Within r²SCAN, Mg4ZrRh5 in P4/mmm is found to have an atomic volume of 15.4 A^3/atom.

Within r²SCAN+U+rVV10, K4Mn3SnCl12 in Im-3m is found to have an atomic volume of 26.9 A^3/atom.

Rb2U3Po6 in C2/m was studied in r²SCAN+rVV10, where its atomic volume equals 43.3 A^3/atom.

Within r²SCAN+rVV10, triclinic C₂₀H₁₂N₄NiS₈ in P1̄ is found to have an atomic volume of 12.3 A^3/atom. In the lab, it shows a volume of 13.13 Å³/atom (293 K, diffraction).